Niobium has a first electron affinity of 0.92 eV.

What is the first electron affinity of molybdenum? It is 0.75 eV.